Simulation summary

MoS6V2 (space group C2/m) was studied in r2SCAN+rVV10, where its n(V 3d) per atom summed over filled states equals 3.8, its occupied V 3d band center relative to the Fermi level equals -2.81 eV, its n(Mo 4d) per atom summed over filled states equals 5.2, its occupied Mo 4d band center relative to the Fermi level equals -3.38 eV, its n(S 3p) per atom summed over filled states equals 4.4 and its occupied S 3p band center relative to the Fermi level equals -3.47 eV.

Within hybrid DFT (HSE06), Mg3O8Si2Sn (space group C2/m) (+1% biaxial strain in the (100) plane) is found to have a maximum distance from O to its first-shell neighbors of 1.663 angstrom and a lattice strain perpendicular to the (100) planes of -1.318 %.

Ca2ZrPt3Ge4 (space group P-4m2) was studied in DFT (r2SCAN), where its 450 nm reflectance equals 47 %, its 550 nm reflectance equals 54 %, its 633 nm reflectance equals 53 % and its 650 nm reflectance equals 52 %.

Within DFT (r2SCAN), CuCoGeS4 (space group Imma) is found to have an energy above the convex hull of 0.0 meV per atom, a cohesive energy Ec of 3.95 eV per atom and a density of 4.70 g/cm³.

Within DFT-PBEsol, SZn (space group P3m1) (-1.5% biaxial strain in the (10-10) plane) is found to have a lowest zone-center optical phonon frequency (negative if imaginary) of 32.03 cm-1.

Fe4Pd15Cu (space group P4/mmm) was studied in DFT (r2SCAN), where its n(Fe 3d) per atom summed over filled states equals 6.3, its occupied Fe 3d band center relative to the Fermi level equals -4.08 eV, its n(Pd 4d) per atom summed over filled states equals 9.3, its occupied Pd 4d band center relative to the Fermi level equals -2.92 eV, its n(Cu 3d) per atom summed over filled states equals 9.8 and its occupied Cu 3d band center relative to the Fermi level equals -2.11 eV.

Within PBEsol+SOC, Mn2HfTeO8 (space group Cmmm) is found to have a net magnetic moment μ of 0.50 Bohr magnetons per atom.

Within WC, O2Ti-II is found to have a calculated widest DOS gap near the Fermi level EF of 2.634 eV and a calculated E_gap (HOMO-LUMO) of 2.634 eV. In experiments on O2Ti (Pbcn), the band gap is 3.18 eV (powder, nanostructure, valence-loss EELS and UV-VIS diffuse reflectance).

Holes in Ca2Al(SO4)2ClF2·4H2O (space group I4/m) was studied in r2SCAN + SOC (remark: The holes are so heavy that they may hop rather than move in bands, which the calculation assumes), where its thermopower S with 1e+18 carriers/cm³ at 300 K equals 761 μV/K, its thermopower S with 1e+19 carriers/cm³ at 300 K equals 562 μV/K, its thermopower S with 1e+20 carriers/cm³ at 300 K equals 364 μV/K and its thermopower S with 1e+21 carriers/cm³ at 300 K equals 167 μV/K.

Within DFT (r2SCAN), Cu3F12P (space group Im-3m) is found to have a K/μ of 2.89, a P-wave velocity VP of 6.05 km/s, a speed of sound (transverse waves) of 2.94 km/s, a Debye velocity of 3.31 km/s, a Debye temperature (ΘD) of 416 K and a κ_min of 1.2 W/m·K.

Within SOGGA11, InSbSeTe2 (space group R-3m) (R-3m order with 33% unlike pairs) is found to have a calculated energy band gap of 0.34 eV.

A La atom occupying a Hf lattice site next to a Mg atom occupying a Hf lattice site (La_Hf–Mg_Hf) in monoclinic HfO2 (space group P21/c) was studied in PBE0, where its Eb (isolated defects minus complex) for La_Hf′ + Mg_Hf′′ -> (La_Hf–Mg_Hf)′′′ equals -0.14 eV.

the Al4CdP4Se (001) surface (space group Cm) was studied in DFT (r2SCAN), where its surface formation energy equals 0.89 J/m².

Within DFT (r2SCAN), Ag6GaMg (space group P-1) is found to have a plasma frequency ωp of 6.49 eV, an RMS Fermi velocity of 9.54 ×10⁵ m/s, a figure of merit ρ0λ of 11.9 ×10⁻¹⁶ Ω m², a lowest free-carrier plasma energy of 6.31 eV, an ωp,max of 6.65 eV and a resistivity scaling figure of merit ρλ for the best axis of 11.3 ×10⁻¹⁶ Ω m².

the CaCu2Ge2Sc (11-20) surface (space group P-3m1) (4.2 Å film) was studied in r2SCAN+SOC, where its calculated energy band gap equals 0.00 eV.

Within HSE06 + SOC, electrons in BaGaF5 (space group P212121) is found to have a thermopower S with 1e+18 carriers/cm³ at 900 K of -561 μV/K, a thermopower S with 1e+19 carriers/cm³ at 900 K of -364 μV/K and a thermopower S with 1e+20 carriers/cm³ at 900 K of -177 μV/K.

Within DFT (r2SCAN), distorted inverse trirutile Mn2O6Te (remark: the magnetic order is undecided) is found to have a net magnetic moment μ of 0.00 Bohr magnetons per atom.

Within DFT (r2SCAN), In2Pd2Sn (space group Pmmn) is found to have an imaginary dielectric function ε2 (interband only) at 0.5 eV of 49, an imaginary dielectric function ε2 (interband only) at 0.75 eV of 38, an imaginary dielectric function ε2 (interband only) at 1 eV of 30, an imaginary dielectric function ε2 (interband only) at 1.25 eV of 30, an imaginary dielectric function ε2 (interband only) at 1.5 eV of 28 and an imaginary dielectric function ε2 (interband only) at 2 eV of 19.

Within DFT (r2SCAN), LaO2 (space group P-1) is found to have a single-crystal elastic constant C44 of 58.0 GPa, a single-crystal elastic constant C55 of 43.6 GPa, a single-crystal elastic constant C66 of 33.1 GPa, a single-crystal elastic constant C14 of 0.1 GPa, a single-crystal elastic constant C15 of -0.1 GPa and a single-crystal elastic constant C16 of 15.1 GPa.

Within r2SCAN+rVV10, GdI6Na2Tl (space group C2) is found to have a n(I 5p) per atom summed over filled states of 5.4 and an I 5p-band center vs. VBM (occupied states) of -1.33 eV.

Within r2SCAN+D3(BJ), Sb2Se3 (space group P-3m1) is found to have a density of 5.804 g/cm³, a mean NN distance of 2.826 angstrom, a unit cell dimension a of 4.014 angstrom, a lattice constant c of 9.850 angstrom and an average of the 6 shortest interatomic distances from the Sb site of 2.884 angstrom. When Sb2Se3 (Pnma) is measured, the density is 5.848 g/cm³.

Pt3Rh (space group I4/mmm) was studied in DFT (r2SCAN), where its logarithmic volume derivative of the magnetic moment equals 4.58 and its B equals 255 GPa.

epsilon-Lu2S3 (at 300 K) was studied in DFT (r2SCAN), where its frequency below which phonons contribute 50% of κL in 100 nm grains equals 56 cm-1 and its frequency below which phonons contribute 90% of κL in 100 nm grains equals 125 cm-1.

B8InTa3 (space group P6/mmm) was studied in HISS+SOC, where its calculated energy band gap equals 0.00 eV.